First-principles data

HSE06 with spin–orbit coupling gives free holes in Se2S in C2, #5 a highest power factor normalised by the relaxation time at 300 K of 24 ×10¹⁰ W/(m K² s), a highest power factor normalised by the relaxation time at 600 K of 51 ×10¹⁰ W/(m K² s) and a highest power factor normalised by the relaxation time at 900 K of 73 ×10¹⁰ W/(m K² s).

r2SCAN shifted to the HSE06 gap predicts that Ca2CeH8 in Immm, #71 has a theoretical absorption edge offset above Eg of 0.14 eV, a direct-transition absorption onset at α = 10 × 10⁴ cm⁻¹ of 2.36 eV, an absorption coefficient at 589 nm from direct transitions of 0.00 per μm and a theoretical maximum power conversion efficiency of a 0.5 μm thick solar cell from direct absorption of 17.2 %.

r²SCAN gives Ca6Mg2Rh in Fm-3m, #225 an average volume per atom of 35 Å³ per atom.

r2SCAN+rVV10 predicts that La2RuN3 in Immm, #71 has an average volume per atom of 15 Å³ per atom.

r2SCAN+rVV10 gives Ag2Mg3Br8 in C2/m, #12 a distance to the convex hull of 35 meV atom⁻¹, an atomisation energy per atom of 3.10 eV atom⁻¹ and a density ρ of 4.47 g/cm^3.

HSE gives La2MoO6 in I-42m, #121 (at 3 GPa) a theoretical smallest direct gap of 5.060 eV and a median of the energy distribution of optical transitions of 9.507 eV. In the lab, La2MoO6 (I-42m) at ambient pressure shows a band gap of 3.65 eV (powder, absorption edge from reflection spectrum).

r²SCAN predicts that La6C2NF3 in C2/m, #12 has an E_form of -1.9 eV atom⁻¹.

r2SCAN+rVV10 shifted to the HSE06 gap predicts that Ta3SIBr6 in P3m1 has a refractive index in the long-wavelength limit of 2.61, an ion-clamped dielectric constant of 6.79, an index of refraction at 589 nm of 2.49, a static electronic birefringence of 0.328, a birefringence (λ = 589 nm) of 0.567 and a direct-transition absorption onset at α = 1 × 10⁴ cm⁻¹ of 1.58 eV.

r²SCAN predicts that Ca2CuF6 in Cmce, #64 (at 300 K) has a κL ∥ a (within one 100 nm grain) of 2.5 W/mK, a lattice thermal conductivity κL of an individual 100 nm crystallite along the b axis of 3.0 W/mK and a lattice contribution to the thermal conductivity along c within one grain of size 100 nm of 3.0 W/mK.

r²SCAN gives Sc2V4In3C3 in C2/c, #15 a total magnetic moment per atom of 0.0 μB/atom.

PET-OMat-S (machine-learned potential) predicts that Ta8Cd in I4/mmm, #139 has an E_form of 0.1 eV atom⁻¹.

rVV10 gives Te2As2S in R-3m, #166 a lowest Γ-point phonon frequency excluding acoustic modes (imaginary reported as negative) of 39.59 1/cm.